DFT results

- cubic antiperovskite MgCNi3, +1% equibiaxial strain in (001): PET-MAD-S 1.6 (machine-learned potential) wavenumber of the lowest-lying optical phonon at the Brillouin zone centre (negative if imaginary) 152.6 cm-1
- Si3P2 [Imma]: DFT-r2SCAN ΔHf -0.1 eV/atom
- Cs2NaYI6 [Fm-3m]: HSE06+D3 computed Eg 4.1 eV [lab value: Cs2NaYI6 (P21/c): optical gap 3.65 eV (powder, diffuse reflectance)]
- K2PdH3 [P4/mmm]: r²SCAN+rVV10 net spin moment 0.0 μB per atom
- Ca7GeN6 [Pbcn]: DFT-r2SCAN optical permittivity ε_opt 5.58, frequency of the lowest-lying optical mode 74 cm-1, maximum phonon frequency ω_max at Γ (with NAC) 715 cm-1, 1/ε∞ − 1/ε_0 0.126
- YScInN3 [P3m1]: PET-OMat-S+D3(BJ) (machine-learned potential) wavenumber of the lowest-lying optical phonon at the Brillouin zone centre (negative if imaginary) 106.5 cm-1
- perovskite potassium zinc fluoride: DFT-PBEsol compression modulus 82 GPa [lab value: bulk modulus 80 GPa (adiabatic)]
- Nd2Si2O7 (neodymium disilicate) [P21/c]: DFT-r2SCAN density 5.55 g cm⁻³, decomposition energy (negative if stable) -36 meV atom⁻¹ [lab value: density 5.04 g/cm³ (type G (pseudo-orthorhombic, P21/n), powder, X-ray density)]